Task: estimate the HSE12s result for AlAuB4 (P6/mmm) (external pressure of 9 GPa).
Answer: density of states within about 0.2 eV of the Fermi energy 0.092 states/eV per atom

Q: What does DFT-PBEsol give for RhPdZnAl (P4mm) (-1.5% uniaxial deformation along [110])?
A: The density of states within about 0.2 eV of the Fermi energy is 0.346 states/eV per atom, the average Fermi velocity is 5.578 10⁵ m/s, the energy difference ΔE with respect to the unstrained lattice is 2.124 meV per atom and the uniaxial tensile stress (negative in compression) is -2.672 GPa.

Task: estimate the WC result for CoPdNi4 (F-43m).
Answer: density of states within about 0.2 eV of the Fermi energy 1.563 states/eV per atom, spin polarisation near the Fermi level -69.18 % and maximum spin magnetic moment on a single atom 1.997 μB

Q: What does DFT-r2SCAN give for Zr2Si (I4/mcm) (-0.75% uniaxial deformation along [001])?
A: The density of states within about 0.2 eV of the Fermi energy is 0.444 states/eV per atom, the energy difference ΔE with respect to the unstrained lattice is 0.747 meV per atom and the uniaxial tensile stress (negative in compression) is -1.678 GPa.

Q: What does DFT-r2SCAN give for the (110) surface of TiIrCuAl (F-43m) (4.3 Å thin film)?
A: The density of states within about 0.2 eV of the Fermi energy is 1.162 states/eV per atom.

Q: What does rev-vdW-DF2 give for GaSnBi (I4mm) (ε_biax = -0.5% in the (100) plane)?
A: The density of states within about 0.2 eV of the Fermi energy is 0.514 states/eV per atom and the average Fermi velocity is 10.68 10⁵ m/s.

Q: What does DFT-r2SCAN give for Pt (R-3m)?
A: The density of states within about 0.2 eV of the Fermi energy is 1.684 states/eV per atom, the average Fermi velocity is 3.838 10⁵ m/s and the total energy with respect to the face-centered cubic phase is 37.91 meV per atom.

Task: estimate the DFT (LDA) result for HoAl2 (Fd-3m) (remark: not the ground state).
Answer: density of states within about 0.2 eV of the Fermi energy 5.355 states/eV per atom, spin polarisation near the Fermi level -88.55 % and maximum spin magnetic moment on a single atom 3.562 μB
As measured, it has an ordered moment of 8.6 μB (for Ho, polarized neutron diffraction).

Q: What does DFT-r2SCAN give for Cu4AgAl5 (P4/mmm) (+2.4% strain along [110], no Poisson relaxation)?
A: The density of states within about 0.2 eV of the Fermi energy is 0.291 states/eV per atom.

Task: estimate the DFT-r2SCAN result for BaRh2GaAs (I4mm) (ε_biax = +1% in the (100) plane).
Answer: density of states within about 0.2 eV of the Fermi energy 0.264 states/eV per atom, energy difference ΔE with respect to the unstrained lattice 1.566 meV per atom and mean biaxial stress (tension positive) 1.147 GPa

Task: estimate the DFT-HSE06 result for Pd5Mg (P-62m).
Answer: density of states within about 0.2 eV of the Fermi energy 0.757 states/eV per atom

Task: estimate the revTPSS result for Mo3WN4 (P-6m2) (+0.8% uniaxial deformation along [11-20]).
Answer: density of states within about 0.2 eV of the Fermi energy 0.517 states/eV per atom

Task: estimate the DFT-r2SCAN result for CrCu5 (Cmmm) (remark: not the ground state).
Answer: density of states within about 0.2 eV of the Fermi energy 0.401 states/eV per atom, spin polarisation near the Fermi level -6.34 %, VRH shear modulus G 53.27 GPa, VRH Young's modulus 142.1 GPa, maximum spin magnetic moment on a single atom 3.549 μB and ν (Hill average) 0.334

Q: What does DFT-PBEsol give for AuGe2 (C2/c)?
A: The density of states within about 0.2 eV of the Fermi energy is 0.380 states/eV per atom, the unscreened plasma energy averaged over polarisation directions is 7.657 eV and the product of resistivity and electron mean free path, averaged over directions is 9.295 10⁻¹⁶ Ω m².

Task: estimate the PBEsol+SOC result for ZrTiAs (I4/mmm).
Answer: density of states within about 0.2 eV of the Fermi energy 0.549 states/eV per atom

Q: What does AM05 give for Nb5Ru (P4/mmm)?
A: The density of states within about 0.2 eV of the Fermi energy is 0.790 states/eV per atom.

Q: What does DFT-PBEsol give for LaSc2InN4 (I4/mmm) (on the lattice of YSc2InN4)?
A: The density of states within about 0.2 eV of the Fermi energy is 0.225 states/eV per atom.

Q: What does SCAN+rVV10 give for PbSn2ZnS4 (P2/m)?
A: The density of states within about 0.2 eV of the Fermi energy is 0.053 states/eV per atom.

Task: estimate the DFT-r2SCAN result for the (100) surface of Zr2ZnIn (I4/mmm) (8.7 Å thin film).
Answer: density of states within about 0.2 eV of the Fermi energy 0.895 states/eV per atom

Task: estimate the DFT (LDA) result for ScZrZn (P4/nmm).
Answer: density of states within about 0.2 eV of the Fermi energy 0.883 states/eV per atom

Q: What does DFT-PBEsol give for RhNiZn2 (P4/mmm)?
A: The density of states within about 0.2 eV of the Fermi energy is 0.340 states/eV per atom, the average Fermi velocity is 5.335 10⁵ m/s, the VRH shear modulus G is 78.48 GPa, the VRH Young's modulus is 206.5 GPa, the elastic constant C11 is 313.7 GPa and the elastic constant C12 is 82.17 GPa.

Task: estimate the DFT-PBEsol result for VCu8 (I4/mmm) (+4.5% uniaxial strain along [001], other dimensions held) (remark: not the ground state).
Answer: density of states within about 0.2 eV of the Fermi energy 0.713 states/eV per atom, spin polarisation near the Fermi level 39.75 %, maximum spin magnetic moment on a single atom 1.793 μB and uniaxial tensile stress (negative in compression) 7.777 GPa

Task: estimate the LAK result for ScO (P6_3/mmc).
Answer: density of states within about 0.2 eV of the Fermi energy 0.335 states/eV per atom

Q: What does TM give for CoGaAl2 (Cmcm)?
A: The density of states within about 0.2 eV of the Fermi energy is 0.387 states/eV per atom.